Within r²SCAN+rVV10, the lanthanum tin iodide La$_{4}$Sn$_{2}$I$_{3}$ (space group P$\bar{3}$m1, No. 164) is found to have a d$_{NN}$(La–Sn) of 3.18 angstrom and a d$_{NN}$(La–I) of 3.32 angstrom.
Within r²SCAN+rVV10, the potassium copper phosphide K$_{2}$CuP (space group Cmcm, No. 63) is found to have a bulk elastic modulus of 28 GPa.
Within r²SCAN+rVV10, KInO (space group C2/m) is found to have a computed bandgap of 0.63 eV.
the radium yttrium bismuth oxide Ra$_{2}$YBiO$_{6}$ (space group Fm$\bar{3}$m, No. 225) was studied in r²SCAN, where its VB1–VB2 splitting equals 0.00 eV.
the nickel cobalt rhodium oxide NiCo$_{2}$RhO$_{6}$ (space group R3, No. 146) was studied in r²SCAN+U, where its magnetic moment equals 0.30 μ_B/atom.
wurtzite gallium(III) nitride (space group P6$_{3}$mc, No. 186) was studied in HSE, where its computed lowest direct bandgap equals 3.205 eV. In experiments on it, the band gap is 3.3 eV (0 K, direct).
Within HSE, corundum-type titanium sesquioxide (space group R$\bar{3}$c, No. 167) is found to have a computed smallest valence-to-conduction band separation at the same k-point of 1.85 eV.
W2Ru2CN (space group Pm) was studied in GGA-PBEsol, where its resistivity ρ at 300 K equals 54.7 micro-ohm cm.
Se incorporated on the Br sublattice (SeBr) (next to 2 K and 2 Sr) in potassium strontium bromide KSrBr$_{3}$ (space group Cmcm, No. 63) (substituted fraction x = 1/18) was studied in revTPSS, where its net spin magnetic moment per cell equals 1 μB and its maximum local spin moment equals 0.508 μB.
Li$_{2}$AgAsS$_{4}$ (space group I$\bar{4}$2m, No. 121) was studied in r²SCAN, where its V/N equals 20.8 Å³ per atom.
Within optB86b-vdW, C40 vanadium disilicide is found to have a V/N of 12.7 Å³ per atom. Experiment gives it a volume of 12.82 Å³/atom (diffraction).
Within r²SCAN+U+rVV10, the rubidium manganese indium iodide RbMnInI$_{4}$ (space group P2$_{1}$/m, No. 11) is found to have a d$_{NN}$(Mn–I) of 2.69 angstrom, a d$_{NN}$(In–I) of 3.46 angstrom and a d$_{NN}$(Rb–I) of 3.60 angstrom.
C$_{5}$H$_{4}$BrNO (space group Pna2$_{1}$, No. 33) was studied in r²SCAN+rVV10, where its elastic modulus c$_{44}$ equals 6.2 GPa, its elastic modulus c$_{55}$ equals 1.2 GPa and its elastic modulus c$_{66}$ equals 4.9 GPa.
Within r²SCAN+rVV10, chromium tetraboride (100) (Pnnm)/titanium carbide (100) (Fm$\bar{3}$m) is found to have a work of separation per unit area of 2.95 J/m², a smallest cross-interface atomic separation of 1.49 angstrom and a contact potential of 0.26 eV.
the bismuth indium sulfide Bi$_{3}$InS$_{6}$ (space group R3m, No. 160) was studied in HSE, where its computed bandgap equals 1.46 eV.
Within MACE-MPA-0+D3(BJ) (machine-learned potential), Ca$_{2}$BiPO$_{6}$ (space group Cmc2$_{1}$, No. 36) is found to have a Hill-averaged shear modulus G$_{H}$ of 34.48 GPa, an aggregate Young's modulus Y (VRH) of 89.52 GPa, a maximum zone-centre phonon frequency ω$_{max}$ of the modelled cell of 999.0 cm⁻¹, a Hill-averaged Poisson ratio of 0.298, a polycrystalline longitudinal sound velocity of 4.947 km/s and a v$_{t}$ (polycrystal) of 2.653 km/s.
W$_{2}$RuCo$_{3}$ intermetallic (space group R$\bar{3}$m, No. 166) was studied in PET-OMat-S (machine-learned potential), where its elastic tensor component C$_{44}$ equals 115.6 GPa, its Hill-averaged Poisson ratio equals 0.303, its polycrystalline longitudinal sound velocity equals 5.401 km/s, its v$_{t}$ (polycrystal) equals 2.871 km/s and its Debye temperature from elastic constants equals 408.6 K.
Pm incorporated on the Ca sublattice (PmCa) in ilmenite-type calcium tin oxide (under the most favorable growth conditions for the defect) was studied in r²SCAN with HSE06 band edges (remark: further charges may be stable), where its formation energy at the VBM for charge state +1 equals -2.71 eV and its formation energy at the VBM for charge state -1 equals 7.26 eV.
Within DFT-LDA, Ga$_{2}$Te$_{2}$S$_{3}$ (space group C2/m, No. 12) (remark: doubtful: the cell and its end members may not have kept one structure) is found to have a mixing enthalpy with respect to C2/m Ga$_{2}$Te$_{5}$ and C2/m Ga$_{2}$S$_{5}$ of -9.017 meV/atom.
the 2D heterostructure PtSeS/MgAl$_{2}$Se$_{4}$ was studied in HSE06 with r²SCAN's spin-orbit shift, where its computed E$_{g}$(MgAl$_{2}$Se$_{4}$) equals 2.10 eV and its computed E$_{g}$(PtSeS) equals 2.11 eV.
Within WC, the magnesium mercury oxide Mg$_{2}$HgO$_{3}$ (space group P2/m, No. 10) is found to have an electronic DOS in a window of about ±0.4 eV centered on the Fermi energy of 0.146 states/eV per atom.
Within r²SCAN with spin–orbit coupling, TlIn3S5 (space group C2/m) is found to have a spin-splitting energy ΔE (VB) of 0.00 meV, a k-linear spin-splitting coefficient of the valence band of 0.00 eV Å, a spin-orbit-induced spin splitting in the conduction band of 0.00 meV and a conduction-band spin-splitting constant α of 0.00 eV Å.
strontium hydride chloride (space group P4/nmm, No. 129) was studied in r²SCAN, where its conduction-band Fröhlich electron–phonon coupling constant equals 2.50, its e⁻ polaron binding energy equals 123 meV, its electron polaron mass equals 0.91 m_0, its Fröhlich coupling constant α for holes equals 10.9 and its average LO phonon energy equals 48 meV.
Within r²SCAN+rVV10, CsAuS (space group Cmcm) is found to have an elastic modulus c$_{44}$ of 15.2 GPa, an elastic modulus c$_{55}$ of 3.5 GPa and an elastic modulus c$_{66}$ of 3.0 GPa.